Calculated properties

## M'-YTaO4 (space group P2/c), -0.5% biaxial strain in the (010) plane
GGA-PBEsol results
min. optical phonon freq. at Γ (imag. as negative): 119.6 cm-1
mean electronic dielectric constant ε_∞: 4.695
directionally averaged long-wavelength refractive index: 2.167

## ZnO2 (space group Pa-3), Cl on O's site
r2SCAN with HSE06 band edges results
number of unpaired spins in charge state +1: 0.00
number of unpaired spins in charge state 0: 1
number of unpaired spins in charge state -1: 0.00

## CrSbSe4 (space group C2/m)
r2SCAN+rVV10 results
rms displacement of Se along the a axis at 298 K: 0.101 Å
square root of the b-axis mean-square displacement of Se at 298 K: 0.094 Å
root-mean-square displacement of selenium along the c axis at 298 K: 0.094 Å

## MoSiGe (space group P3212), at 3 GPa
HSE results
min. optical phonon freq. at Γ (imag. as negative): 160.1 cm-1

## LiSr2Be(B2O5)(BO3) (space group P21/c)
r²SCAN results
m_h at 3° to [100]: 8.8 mₑ
hole effective mass along the b axis: 25 mₑ
hole mass 3° off the ab-plane normal: 44 mₑ

## Rb4EuI6 (space group R-3c)
r2SCAN+rVV10 results
electron effective mass in the ab plane: 0.41 mₑ
m_e*[001]: 0.30 mₑ

## Gd2CuPo2O6(SO4)2 (space group P-1)
r2SCAN+U results
modulus of the sulfur nuclear quadrupole coupling e²Qq/h: 1.95 MHz
position of the highest-frequency peak in the sulfur NQR spectrum: 1.00 MHz

## CaSnBi2O8 (space group Cmmm)
r²SCAN results
heat of formation: -1.56 eV per atom

## Ti3CrRh2 (space group P4/mmm)
r²SCAN results
electric field gradient (EFG) V_zz at chromium nuclei: 4.22 ×10²¹ V/m²
EFG asymmetry parameter η at the Cr site: 0.00
modulus of the chromium nuclear quadrupole coupling e²Qq/h: 15.3 MHz
position of the highest-frequency peak in the chromium NQR spectrum: 7.65 MHz
electric field gradient (EFG) V_zz at rhodium nuclei: -4.36 ×10²¹ V/m²
EFG asymmetry parameter η at the Rh site: 0.00

## Li3Co9O16 (space group P1)
r2SCAN+U shifted to the HSE06 gap results
refractive index at 589 nm in a direction 43° from the b axis: 2.89
principal refractive index at 589 nm (46° from a): 3.05
refractive index n for 589 nm light polarised at 15° to the c axis: 3.39

## LiMnAs (space group P4/nmm)
r²SCAN results
largest magnetic moment from the spin density integrated over an atomic sphere: 4.03 μ_B
expt.: ordered moment 3.72 μB (for Mn, at 1.6 K, by neutron diffraction, on a powder)

## Al4CN2O (space group I-42m), neutral N-on-C antisite, 40-atom cell
r²SCAN results
mean radial displacement of the defect's first coordination shell (positive outward): 0.002 Å
max. displacement of host atoms: 0.045 Å

## GaGeSb (space group P-3m1)
r2SCAN+rVV10 results
remark: metallic, and in good metals electrons carry most of the heat
B/G: 1.61
longitudinal wave velocity: 4.41 km s⁻¹
transverse sound velocity: 2.57 km s⁻¹
mean acoustic wave velocity: 2.85 km s⁻¹
characteristic Debye temperature Θ: 284 K
glass limit of κ_lat: 0.60 W m-1 K-1

## CaMg2TcN4 (space group Pmn21)
r²SCAN results
energy above hull (E_hull): 0.0 meV/atom
cohesive energy per atom: 4.67 eV per atom
ρ: 3.62 g/cm^3

## In0.39Ga0.35Zn0.26O1.37 glass
r2SCAN+rVV10 results
remark: a learned potential made the glass
mean Born charge of Ga: 2.93 e
mean Born charge of In: 3.24 e
mean Born charge of O: -2.08 e
mean Born charge of Zn: 2.14 e

## La5Pb3 (space group P63/mcm)
r²SCAN results
net magnetic moment μ: 0.37 Bohr magnetons per atom